{"compound": "NaLiMg2F6", "space_group": "Amm2", "system": "at 2.5 GPa", "method": "PBEsol", "mean atomic volume [Å³/atom]": 10.1}
{"compound": "Ag2PbBr4", "space_group": "P4/mmm", "method": "r2SCAN", "mean atomic volume [Å³/atom]": 29.7}
{"compound": "tetragonal Nb₂V₄ZnAl", "space_group": "P4/mmm", "method": "r2SCAN", "mean atomic volume [Å³/atom]": 15.4}
{"compound": "hexagonal PbZrS₂", "space_group": "P6₃/mmc", "method": "r2SCAN", "mean atomic volume [Å³/atom]": 25.1}
{"compound": "rhombohedral ordered Sn₀.₅Ge₀.₅Te", "space_group": "R3̄m", "method": "HSE06+D3", "mean atomic volume [Å³/atom]": 27.7}
{"compound": "hexagonal BaIrAs", "space_group": "P6₃/mmc", "method": "r2SCAN+rVV10", "mean atomic volume [Å³/atom]": 25.0}
{"compound": "cubic Ti", "space_group": "Fm3̄m", "system": "at 12 GPa", "method": "LDA", "mean atomic volume [Å³/atom]": 14.8, "measured": "Ti (P63/mmc) at ambient pressure: volume 17.66 Å³/atom (diffraction)"}
{"compound": "La2O2(TeO3)", "space_group": "Cc", "method": "PBE", "mean atomic volume [Å³/atom]": 16.9}
{"compound": "half-Heusler HfNiSn", "method": "LDA", "mean atomic volume [Å³/atom]": 17.9, "measured": "volume 18.76 Å³/atom (diffraction)"}
{"compound": "rhombohedral CaTiO₃", "space_group": "R3̄", "method": "HSE06", "mean atomic volume [Å³/atom]": 12.1, "measured": "CaTiO3 (Pnma): volume 11.17 Å³/atom (diffraction)"}
{"compound": "V", "space_group": "Im-3m", "system": "-0.75% biaxial strain in the (110) plane", "method": "PBEsol", "mean atomic volume [Å³/atom]": 12.9, "measured": "unstrained V (Im-3m): volume 13.85 Å³/atom (300 K, diffraction)"}
{"compound": "monoclinic MgZn₃Ti₂O₈", "space_group": "Cc", "method": "r2SCAN", "mean atomic volume [Å³/atom]": 10.7}